Calculations on CO₃SZn₂ (P2, no. 3) with r2SCAN+rVV10 yield a volume of 12.1 Å³/atom.

Experiment gives unstrained Ba3Lu4O9 (R3) a volume of 16.24 Å³/atom (diffraction). With DFT-PBEsol, we obtain for Ba3Lu4O9 (R32) (-2% biaxial strain in the (0001) plane) a volume of 15.4 Å³/atom.

Calculations on Ge₂Mn₂Ni (Pmc2₁, no. 26) with DFT-r2SCAN yield a volume of 14.3 Å³/atom.

With SCAN+rVV10, we obtain for Hf₄N (Cmmm, no. 65) a volume of 18.0 Å³/atom.

Calculations on CaZnHf2N4 (P-3m1) with DFT-r2SCAN yield a volume of 13.4 Å³/atom.

Calculations on Sc2NiAg (P4/mmm) with DFT-PBEsol yield a volume of 17.3 Å³/atom.

With DFT-r2SCAN, we obtain for elpasolite-type F₆H₈InN₂Na a volume of 8.8 Å³/atom.

With DFT-HSE06, we obtain for Ni₆SnTa (P4/mmm, no. 123) a volume of 12.2 Å³/atom.

With SevenNet-0+D3(BJ) (machine-learned potential), we obtain for BrH₃O (R3m, no. 160) a volume of 13.7 Å³/atom.

Measurements on Ni3Sn (Fm-3m) find a volume of 13.37 Å³/atom (diffraction). Calculations on Ni3Sn (Fm-3m) with DFT (LDA) yield a volume of 12.1 Å³/atom.

Experiment gives CuRb2S4V (Fddd) a volume of 26.55 Å³/atom (293 K, diffraction). With r2SCAN+rVV10, we obtain for CuRb₂S₄V (Fddd, no. 70) a volume of 25.9 Å³/atom.

With MACE-MPA-0 (machine-learned potential), we obtain for In₃LaSc₂ (P4/mmm, no. 123) a volume of 25.3 Å³/atom.

Calculations on Ge₂O₆V (C2/c, no. 15) with r2SCAN+U yield a volume of 12.6 Å³/atom.

Experimentally, C16H6N4O4 (P21) at ambient pressure has a volume of 10.83 Å³/atom (100 K, diffraction). Calculations on C16H6N4O4 (P21) (at 1.5 GPa) with PET-OMAD-S+D3(BJ) (machine-learned potential) yield a volume of 9.5 Å³/atom.

Calculations on Ba5Sb2OSe (P4/mmm) with PBEsol+D3(BJ) yield a volume of 34.7 Å³/atom.

Experimentally, unstrained C16H10HgN4S4 (C2) has a volume of 12.51 Å³/atom (105 K, diffraction). Calculations on C₁₆H₁₀HgN₄S₄ (C2, no. 5) (-0.8% (001) biaxial strain) with HSE06+D3 yield a volume of 12.7 Å³/atom.